Simulation summary

crystal, space group, system, method, remark, calculated band gap [eV], measured
Li2WO3(TeO3), "P21/c, monoclinic", -, HSE06, -, 4.9, -
CsVOF4, Pnma, -, HSE06, -, 5.5, -
MgNiC2O6, "R-3, rhombohedral", -, PBEsol+SOC, -, 1.5, -
BaCa2Cu2In2, "R-3m, rhombohedral", -, r2SCAN+D3(BJ), -, 0.0, -
Na3Ag5F8, R-3m, -, HSE06, -, 1.9, -
NiPdZn2As2, "P-4m2, tetragonal", -, HSE06, -, 0.0, -
SnGeBi2Se5, "R3m, rhombohedral", -, HSE06, doubtful: the gap is so narrow that the bands may be crossed or inverted, 0.1, -
RuC4O4F6, "P-1, triclinic", -, HSE06, -, 2.1, -
FrK4Cl5, "Immm, orthorhombic", -, HSE06, -, 5.9, -
Ti2C (100) surface, "Pnma, orthorhombic", 14.9 Å film, r2SCAN+D3(BJ)-ATM, -, 0.0, -
K3RbCl8F4, "I4/mmm, tetragonal", -, CAM-B3LYP, -, 7.3, -
C5FeO5, C2/c, -, LDA+U, -, 3.6, -
TiMoS3, "P21/m, monoclinic", -, HSE06, -, 0.0, -
alpha-PbO, -, "+2% uniaxial strain along [100], other dimensions held", HSE06, -, 2.0, "unstrained PbO (tetragonal alpha-PbO, P4/nmm): band gap 1.9 eV (optical measurement)"
GaAlN2, "Pmn21, orthorhombic", -4.5% biaxial strain in the (001) plane, DD-RSH-CAM, -, 5.1, -
2-MnP4, -, on the r2SCAN structure, HSE06 with spin-orbit coupling, -, 1.5, "MnP4 (monoclinic 8-layer (8L), C2/c): band gap 0.28 eV (single crystal, thermal gap, twice the resistivity activation energy, resistivity vs temperature)"
Ga5AsSb4, "Cm, monoclinic", on the lattice of In5AsSb4, HSE06, -, 0.0, "unstrained GaAs0.2Sb0.8 (alloy, F-43m): band gap 0.68 eV (polycrystal, 300 K, optical)"
pyrochlore Y2Ti2O7, -, -, PBE0, -, 5.3, -
alpha-V2O5, -, +4.5% uniaxial strain along [010], evGW0@r2SCAN, -, 3.9, unstrained V2O5 (Pmmn): band gap 2.3 eV
Tl3InF6, "Fm-3m, cubic", -, HSE06, -, 3.7, -
BaAg2SiSe2Te2, Fmm2, -, HSE06, -, 1.3, -
Ba2CaCu2, "P4/mbm, tetragonal", -, r²SCAN, -, 0.0, -
LaAu (001) surface, "Pnma, orthorhombic", 8.9 Å film, HSE06, -, 0.0, -
RbHCl2, I4/mcm, -, DD-r2SCANH, -, 8.9, -